{"compound": "Ge₂P₂S₆", "space_group": "P2₁/c", "method": "DFT-r2SCAN", "vibrational contribution to the free energy at 50 K [meV atom⁻¹]": 45, "vibrational contribution to the free energy at 100 K [meV atom⁻¹]": 41, "vibrational contribution to the free energy at 200 K [meV atom⁻¹]": 24, "vibrational contribution to the free energy at 298 K [meV atom⁻¹]": -1, "vibrational contribution to the free energy at 600 K [meV atom⁻¹]": -121, "vibrational contribution to the free energy at 1000 K [meV atom⁻¹]": -337}
{"compound": "Ti₇Pd", "space_group": "I4/mmm", "method": "DFT-r2SCAN", "plasma frequency [eV]": 2.74, "rms band velocity at the Fermi level [×10⁵ m/s]": 2.62, "ρλ [×10⁻¹⁶ Ω m²]": 18.3, "lowest Drude plasma frequency [eV]": 2.23, "maximum plasma energy ħω_p [eV]": 2.96, "ρ_0λ along the best axis [×10⁻¹⁶ Ω m²]": 16.0}
{"compound": "CeZrF₇", "space_group": "P2₁", "method": "r2SCAN+rVV10", "volume [Å^3/atom]": 17, "experiment": "volume = 16.54 Å³/atom (diffraction)"}
{"compound": "LaTcRhSi₂", "space_group": "I-4m2", "method": "DFT-r2SCAN", "La 5d electron count per atom (filled states)": 2.1, "normalized first moment of the occupied La 5d projected density of states about E_F [eV]": -2.83, "La 4f electron count per atom (filled states)": 0.2, "normalized first moment of the occupied La 4f projected density of states about E_F [eV]": -2.05, "Tc 4d electron count per atom (filled states)": 6.4, "normalized first moment of the occupied Tc 4d projected density of states about E_F [eV]": -2.12}
{"compound": "LaHgSbO", "space_group": "P4/nmm", "system": "on the lattice of LaHgAsO", "method": "DFT-PBEsol", "minimum optical phonon frequency ω_min at the Γ point (imaginary modes negative) [cm-1]": 55.05}
{"compound": "V6Mo", "space_group": "R-3", "method": "DFT-r2SCAN", "single-crystal elastic constant C11 [GPa]": 262, "single-crystal elastic constant C12 [GPa]": 170, "single-crystal elastic constant C13 [GPa]": 181, "single-crystal elastic constant C33 [GPa]": 256, "single-crystal elastic constant C44 [GPa]": 63.1, "single-crystal elastic constant C14 [GPa]": -12.9}
{"compound": "Cr₀.₃₇₅Mg₀.₆₂₅S", "space_group": "Fm-3m", "system": "disordered solid solution", "method": "DFT-r2SCAN", "mean first-shell distance R for Mg–S pairs [Å]": 2.59, "mean first-shell distance R for Cr–S pairs [Å]": 2.57}
{"compound": "Al₂Te₃ (aluminum telluride)", "space_group": "Cc", "method": "DFT-HSE06", "computed minimum direct band gap [eV]": 2.25, "computed band-gap energy (incl. SOC) [eV]": 1.99, "computed direct gap E_g,dir with spin-orbit coupling included [eV]": 2.22, "experiment": "Al2Te3 (hexagonal, P63mc): band gap = 2.3 eV; Al2Te3 (phase not stated): band gap = 2.5 eV"}
{"compound": "C₆H₈CoO₄", "space_group": "C2/c", "method": "r2SCAN+rVV10", "single-crystal elastic constant C11 [GPa]": 56.5, "single-crystal elastic constant C12 [GPa]": 38.7, "single-crystal elastic constant C13 [GPa]": 28.7, "single-crystal elastic constant C22 [GPa]": 48.4, "single-crystal elastic constant C23 [GPa]": 22.3, "single-crystal elastic constant C33 [GPa]": 65.2}
{"compound": "Co₃Ir₂", "space_group": "R-3m", "method": "DFT-r2SCAN", "ε″ (interband, 0.5 eV)": 91, "ε″ (interband, 0.75 eV)": 56, "ε″ (interband, 1 eV)": 51, "ε″ (interband, 1.25 eV)": 45, "ε″ (interband, 1.5 eV)": 41, "ε″ (interband, 2 eV)": 25}
{"compound": "a-Si₀.₃₆₃₆N₀.₁₈₁₈O₀.₄₅₄₅", "system": "Te_Si defect, mean across sites", "method": "DFT-HSE06", "remark": "this method failed its lab check in oxides; a learned potential made the glass; HSE06 spreads holes too much in silica; often metastable", "charge-state transition level (+2/+1) referenced to the VBM [eV]": -0.26, "charge-state transition level (+2/+1) under the CBM [eV]": 5.72}
{"compound": "SnMoO4", "space_group": "I41md", "method": "r2SCAN+U and HSE06", "remark": "signs depend on the cell's orientation", "piezoelectric constant e15 [C m⁻²]": -0.48, "piezoelectric constant e31 [C m⁻²]": -0.08, "piezoelectric constant e33 [C m⁻²]": 0.12}
{"compound": "WS₂ (tungsten disulfide)", "system": "nitrogen diffusing interstitially, bulk 2H, q=-1", "method": "RPA+ on r2SCAN's orbitals", "remark": "this method missed its lab check", "E_m in the (0 0 1) plane [eV]": 2.92}
{"compound": "CaSO₄ (calcium sulfate)", "space_group": "P6₄22", "system": "absolute temperature 300 K", "method": "DFT-r2SCAN", "a-axis lattice thermal conductivity [W m-1 K-1]": 2.2, "κ_L along b [W m-1 K-1]": 2.2, "experiment": "CaSO4 (anhydrite, Cmcm): thermal conductivity = 5.61 W/(m K) (polycrystal, 293 K, natural aggregate, density 2.91 g/cm3, mean of 3)"}
{"compound": "sapphire (alumina)", "system": "Ga_Al–Ti_Al center", "method": "DFT-HSE06", "remark": "some electrons of Ga_Al(-2) may be the host's own", "binding energy (positive means attraction) for Ga_Al (q = -2) + Ti_Al (q = -1) → (Ga_Al-Ti_Al) (q = -3) [eV]": -0.57}
{"compound": "Cs₂SrCaAs₂", "space_group": "P-4m2", "method": "r2SCAN+rVV10", "splitting of the top two valence bands [eV]": 0.00}
{"compound": "KHg2O2I", "space_group": "P6222", "system": "at 300 K", "method": "r2SCAN+rVV10", "frequency below which phonons contribute 50% of κ_L [cm-1]": 48, "frequency below which phonons contribute 90% of κ_L [cm-1]": 179}
{"compound": "Ti₃SSe₅", "space_group": "P3m1", "system": "under an applied pressure of 2 GPa", "method": "TASK", "density of states within about 0.2 eV of the Fermi energy [states/eV per atom]": 0.162}
{"compound": "Ti₂MoMn₃", "space_group": "P4/mmm", "method": "DFT-r2SCAN", "magnetic transition temperature (MFA) [K]": 601, "Curie-Weiss temperature θ_CW [K]": 558, "bandwidth of spin-wave excitations [meV]": 399}
{"compound": "RhO(PO₄)", "space_group": "C2/c", "method": "DFT-r2SCAN", "density of states at the Fermi level [per eV per atom]": 0.28}
{"compound": "MnCo₂AuN", "space_group": "P4/mmm", "method": "r2SCAN + spin-orbit coupling", "orbital magnetic moment of cobalt with spins along the a axis [Bohr magnetons]": 0.065}
{"compound": "Eu₄Cd₂TlPb", "space_group": "P4/mmm", "method": "DFT-r2SCAN", "mean atoms-in-molecules (AIM) basin volume for Eu [Å3]": 23.3, "mean atoms-in-molecules (AIM) basin volume for Cd [Å3]": 34.3, "mean atoms-in-molecules (AIM) basin volume for Tl [Å3]": 40.4, "mean atoms-in-molecules (AIM) basin volume for Pb [Å3]": 43.2}
{"compound": "geversite (platinum diantimonide)", "system": "electron carriers", "method": "r2SCAN + spin-orbit coupling", "remark": "The undoped crystal's own electrons and holes change the coefficient by 10 μV/K or more up to 10¹⁹ per cm³ at 300 K, up to 10²⁰ at 600 K and up to 10²⁰ at 900 K, and the second set's often at heavier doping and lower temperature too. Those values, of which some even have their sign reversed, hang on the gap, and on giving electrons and holes the same relaxation time. HSE06 gives these bands a gap of 0.11 eV", "maximum PF/τ at 300 K with a Seebeck coefficient of at least 100 μV/K in magnitude [×10¹⁰ W/(m K² s)]": 12, "maximum PF/τ at 600 K with a Seebeck coefficient of at least 100 μV/K in magnitude [×10¹⁰ W/(m K² s)]": 41}
{"compound": "Ca₂ScPt₂", "space_group": "C2/c", "method": "DFT-r2SCAN", "ε″ (interband, 3 eV)": 6.7, "ε″ (interband, 5 eV)": 5.7}
{"compound": "Na₃Li₂Br₃Cl₂", "space_group": "I4/mmm", "method": "DFT-HSE06", "computed minimum direct band gap [eV]": 5.53, "computed band-gap energy (incl. SOC) [eV]": 5.36, "computed direct gap E_g,dir with spin-orbit coupling included [eV]": 5.36}
{"compound": "YPdAl₅", "space_group": "P4/mmm", "system": "uniaxial [100] strain of -0.5%", "method": "HISS+SOC", "volume [Å^3/atom]": 18}
{"compound": "monolayer W₀.₂₅Mo₀.₇₅Se₂ stacked on monolayer ZrS₂", "method": "r2SCAN+rVV10", "interfacial binding energy (E_b) [meV Å⁻²]": 15.6, "interlayer spacing [Å]": 3.42, "interfacial dipole step ΔV [eV]": -0.103}
{"compound": "SrHfPt₂", "space_group": "P4/mmm", "method": "DFT-r2SCAN", "mean atoms-in-molecules (AIM) basin volume for Sr [Å3]": 18.3, "mean atoms-in-molecules (AIM) basin volume for Hf [Å3]": 12.6, "mean atoms-in-molecules (AIM) basin volume for Pt [Å3]": 27.4}
{"compound": "Sc₅HfN₄(100) surface", "space_group": "C2/m", "system": "Sc₂N-terminated, with ScHfN₂ beneath", "method": "DFT-r2SCAN", "outward displacement of the outermost Sc atoms relative to the slab centre [Å]": -0.05, "outward displacement of the outermost N atoms relative to the slab centre [Å]": -0.01}
{"compound": "ordered Pt₃Ge₁.₅Si₀.₅", "space_group": "Amm2", "method": "PET-OMat-S (machine-learned potential)", "bulk modulus B_0 [GPa]": 168}
{"compound": "CdSnSbP", "space_group": "Cc", "method": "r2SCAN+rVV10", "Wulff shape flatness": 1.126}
{"compound": "Sr₃P₆O₆N₈", "space_group": "P-3", "system": "N_O defect", "method": "r2SCAN with HSE06 band edges", "charge-state transition level (+1/0) referenced to the VBM [eV]": 0.38, "charge-state transition level (+1/0) under the CBM [eV]": 5.64, "charge-state transition level (0/-1) referenced to the VBM [eV]": 1.39, "charge-state transition level (0/-1) under the CBM [eV]": 4.62}